Values from experiment

Experiments find that Ca7B14Rh20 (Fmmm, 164 atoms per cell, diffraction) has a unit cell volume of 2157 Å³.
Experiments find that Ir2Sn3Te3 (R-3, hexagonal axes, 96 atoms per cell, 295 K, synchrotron powder XRD) has a unit cell volume of 2437 Å³.
Experiments find that Te4O9 (R-3, hexagonal axes, Z = 6, diffraction) has a unit cell volume of 1090 Å³.
Experiment gives K4CrN2O10 (P21/c, 68 atoms per cell, 293 K, diffraction) a unit cell volume of 1068 Å³.
Experiments find that LaPt3P (tetragonal antiperovskite, P4/nmm, Z = 2, 300 K, powder XRD) has a unit cell volume of 181.6 Å³.
Experiment gives NaCuPO4 (P21/c, Z = 4, 297 K, diffraction) a unit cell volume of 305.7 Å³.
Experiment gives ZnS (sphalerite, F-43m, 8 atoms per cell, contains 0.16 wt% Fe) a unit cell volume of 159.5 Å³.
Experiments find that H12C5N2O (C2/c, Z = 4, 200 K, diffraction) has a unit cell volume of 662.3 Å³.